* hexagonal scandium hafnium boride (Sc2HfB6) [No. 191]: DFT-r2SCAN reflectivity at 450 nm 46 %, reflectivity at 550 nm 38 %, reflectivity at 633 nm 30 %, reflectivity at 650 nm 28 %
* monoclinic strontium calcium magnesium bromide (SrCa2MgBr8) [No. 10]: r²SCAN+rVV10 conduction-band effective mass along the [101] axis 0.61 m_0, me* perpendicular to that axis 0.42 m_0
* CrMnAl24 [C2/m]: DFT-r2SCAN (remark: metallic, and in good metals electrons carry most of the heat) bulk-to-shear modulus ratio 1.23, longitudinal sound velocity 7.50 km/s, speed of sound (transverse waves) 4.68 km/s, Debye velocity 5.16 km/s, Debye characteristic temperature 610 K, κ_min 1.5 W m⁻¹ K⁻¹
* orthorhombic In3(BF4)F2 [No. 63]: r²SCAN+rVV10 effective electron mass in the a direction 0.49 m_0, electron mass parallel to the c-axis 0.66 m_0, electron mass parallel to the b-axis 3.0 m_0
* monoclinic Mo2Ga3Al4 intermetallic [No. 12]: DFT-r2SCAN mean net atomic charge of Mo from Bader analysis -1.05 e, mean net atomic charge of Ga from Bader analysis -0.44 e, mean net atomic charge of Al from Bader analysis 0.86 e
* GeAs2-type silicon diphosphide: r²SCAN+rVV10 electron band mass 0.35 m_0
* monoclinic CaAu2Sn3 intermetallic [No. 12]: DFT-r2SCAN L* 83, a* -1, b* value 2, CIELAB chroma 3
* cubic LaB6 (lanthanum hexaboride) [No. 221]: SevenNet-l3i5 (machine-learned potential) V/N 10.3 Å3/atom [experimental value: volume 10.26 Å³/atom (diffraction)]
* beta-SeO2 [Pmc21], -1.6% biaxial strain in the (001) plane: PET-OMat-S+D3(BJ) (machine-learned potential) minimum optical phonon frequency ω_min at the Γ point (imaginary modes negative) 35.90 1/cm
* tetragonal titanium tantalum carbide (TiTaC2) [No. 123], dilute Si impurity: DFT-r2SCAN (remark: it replaces Ta) solution energy at the solubility limit 3.10 eV, solute relaxation volume -4.9 Å³ per solute atom
* pyrite-type RhSe2 [Pa-3]: HSEsol computed band-gap energy 0.00 eV [experimental value: RhSe2 (IrSe2 structure, Pnma): optical gap 0.6 eV (polycrystal, n-type)]
* La5CuBi3 [P63/mcm]: r²SCAN+rVV10 (remark: with spin-orbit coupling) energy above the convex hull of competing phases 34 meV per atom
* SrLaAsSe [R3m], Sr vacancy: DFT-HSE06 (remark: further charges may be stable) charge-state transition level (2+/2−) referenced to the VBM 0.67 eV, charge-state transition level (2+/2−) under the CBM 0.69 eV
* trigonal V2W4C3N3 [No. 156]: r²SCAN+D3(BJ)-ATM+SOC V/N 9.8 Å3/atom
* trigonal Mg2Sc2Zr6C3N7 [No. 164], dilute Cu impurity: DFT-r2SCAN enthalpy of dissolution per Cu atom 2.04 eV, dissolution energy of copper at saturation 2.18 eV, misfit volume of Cu 5.2 Å³, heat of solution at saturation minus that from the element 0.14 eV
* CsCl-type rhodium aluminide, +1% biaxial strain in the (111) plane: DFT-HSE06 minimum optical phonon frequency ω_min at the Γ point (imaginary modes negative) 267.3 1/cm
* monoclinic lithium silver rhodium fluoride (LiAgRhF5) [No. 15]: DFT-r2SCAN hole eff. mass (c direction) 2.0 m_0, mh* normal to the bc plane 40 m_0
* Cr3IrN [Pm-3m]: DFT-r2SCAN absorptive part of the interband relative permittivity at 3 eV 20, absorptive part of the interband relative permittivity at 5 eV 8.3
* Cmcm YSi(001) on P63/mmc Ru(10-10): r²SCAN+rVV10 separation work 3.65 J/m², shortest interatomic distance across the interface 2.38 Å, ΔΦ (YSi relative to Ru) -1.61 eV
* triclinic MoSi7Se8S7Cl [No. 1]: DFT-HSE06 computed band-gap energy 2.18 eV
* NbMoSeTe3 [P3m1]: rVV10 spin polarization near the Fermi level -14.27 %, maximum local spin moment 0.349 Bohr magnetons
* hexagonal chromium iron arsenide (CrFeAs) [No. 189]: DFT-r2SCAN reflectivity at 450 nm 44 %, reflectivity at 550 nm 44 %, reflectivity at 633 nm 46 %, reflectivity at 650 nm 47 %
* rhombohedral rubidium silver phosphide (Rb3Ag3P2) [No. 166], at 300 K: r²SCAN+rVV10 median mean free path of heat-carrying phonons 11 nm, median group speed of heat-conducting phonon modes 1.7 km/s, κ-weighted median phonon relaxation time 6.0 ps
* triclinic dibasic calcium phosphate [No. 1]: DFT-r2SCAN ν of the strongest IR band 2520 1/cm, intensity of the strongest IR band 1658 km/mol, combined IR intensity of all vibrational modes 7655 km/mol, highest LO frequency of the IR-active modes 2930 1/cm
* tetragonal strontium osmium boride (SrOs4B4) [No. 86]: DFT-r2SCAN formation enthalpy -0.28 eV per atom
* Ba3Pt4Sn4 [Immm]: DFT-r2SCAN product of resistivity and electron mean free path along the least favourable axis 80.3 ×10⁻¹⁶ Ω m²
* tetragonal Ti2Ru3Al intermetallic [No. 123], +1.2% biaxial strain in the (001) plane: DFT-r2SCAN minimum optical phonon frequency ω_min at the Γ point (imaginary modes negative) 111.8 1/cm
* monoclinic germanium arsenide, conduction-band electrons: r²SCAN+SOC (remark: The undoped crystal's own electrons and holes change the coefficient by 10 μV/K or more up to 10¹⁹ per cm³ at 900 K, and the second set's often at heavier doping and lower temperature too. Those values hang on the gap, and on giving electrons and holes the same relaxation time. r2SCAN usually makes a gap too narrow. HSE06 gives these bands a gap of 0.93 eV) S (900 K, doping 1e+18 cm⁻³) -273 μV K⁻¹, S (900 K, doping 1e+19 cm⁻³) -459 μV K⁻¹, S (900 K, doping 1e+20 cm⁻³) -290 μV K⁻¹, S (900 K, doping 1e+21 cm⁻³) -132 μV K⁻¹
* CuScW2O8 [P-1]: DFT-r2SCAN copper phonon band centre 138 1/cm, scandium phonon band centre 237 1/cm, tungsten phonon band centre 194 1/cm, oxygen phonon band centre 465 1/cm
* tetragonal copper scandium aluminum telluride (CuSc4AlTe8) [No. 111]: DFT-r2SCAN minimum optical phonon frequency ω_min at the Γ point (imaginary modes negative) 22.09 1/cm
* monoclinic lithium manganese iron oxide (Li3MnFeO6) [No. 5]: r²SCAN+U Curie transition temperature 44 K, mean-field transition temperature TMF 92 K, paramagnetic Curie–Weiss temperature -54 K
* K6Ti2O7 [P21/c]: DFT-r2SCAN elastic modulus c44 21.7 GPa, elastic modulus c55 17.0 GPa, elastic modulus c66 18.7 GPa, elastic modulus c15 0.5 GPa, elastic modulus c25 1.9 GPa, elastic modulus c35 5.0 GPa